Simulation summary

- Au4Al (Cmmm): PBEsol V/N 17.7 Å^3/atom [measured: Au4Al (P213): volume = 16.59 Å³/atom (diffraction)]